Simulation summary

[HSE06] Ba2O6PbTi (space group P4mm, #99): theoretical VBM–CBM gap = 2.41 eV
[r2SCAN] B16Ga4Hf2Mg2Sc5 (space group P-6m2, #187): theoretical VBM–CBM gap = 0.00 eV
[r2SCAN] Ge4NiSr2Zn3 (space group P-4m2, #115): theoretical VBM–CBM gap = 0.00 eV
[PBEsol] Hg3Se5TeZn3 (space group C2/m, #12): theoretical VBM–CBM gap = 0.00 eV
[r2SCAN+rVV10] Br2Cl2H2 (space group P-1, #2): theoretical VBM–CBM gap = 2.57 eV
[r2SCAN] F6K2Re (space group P42/mnm, #136): theoretical VBM–CBM gap = 2.69 eV
[HSE06] DyRbTe2 (space group R-3m, #166) (remark: 4f levels left out): theoretical VBM–CBM gap = 1.94 eV
[BEEF-vdW] F4OW (space group C2/c, #15), in the unit cell of ReOF4: theoretical VBM–CBM gap = 4.34 eV
[r2SCANh] BaIn2O4 (space group P21/c, #14): theoretical VBM–CBM gap = 2.66 eV; vs lab value: band gap = 2.8 eV (monoclinic, powder, diffuse reflectance)
[r2SCAN+rVV10] AgCuCl6 (space group P-1): theoretical VBM–CBM gap = 0.61 eV
[r2SCAN] ferroelectric LiNbO3: theoretical VBM–CBM gap = 3.98 eV; vs lab value: optical gap = 3.78 eV (single crystal, indirect, non-reduced crystal, optical absorption)
[r2SCAN+rVV10] NbRhTe5 (space group Cmcm, #63): theoretical VBM–CBM gap = 0.00 eV
[HSE06] CaO4Ti2 (space group Pmmn, #59): theoretical VBM–CBM gap = 2.09 eV
[HSE06+D3(BJ)] HfPtS6Sn (space group P3m1, #156), in the unit cell of HfSnPtSe6: theoretical VBM–CBM gap = 1.52 eV
[r2SCAN+rVV10] Gd(OH)2I (space group P21/m): theoretical VBM–CBM gap = 2.57 eV
[HSE06] Am2Cl6K (space group P-31m, #162): theoretical VBM–CBM gap = 0.00 eV
[r2SCAN+rVV10] Ba2IrAuN (space group P4/mmm): theoretical VBM–CBM gap = 0.00 eV
[HSE06] KLi2RbS2 (space group P4mm, #99): theoretical VBM–CBM gap = 3.91 eV
[r2SCAN] Ag3CaIn3Y2 (space group Amm2, #38): theoretical VBM–CBM gap = 0.00 eV
[HSE06] Rb2SbOF5 (space group I4mm): theoretical VBM–CBM gap = 5.15 eV
[HSE06] Hf6In2N (space group P-3m1, #164), (10-10) surface, 10.8 Å thin film: theoretical VBM–CBM gap = 0.00 eV
[r2SCAN] LuCuW2O8 (space group P2/c): theoretical VBM–CBM gap = 1.11 eV
[r2SCAN] K2PtH6 (space group Fm-3m): theoretical VBM–CBM gap = 4.36 eV
[HSE06] Cd2HfSnO6 (space group R3), +1.5% biaxial strain in the (0001) plane: theoretical VBM–CBM gap = 3.45 eV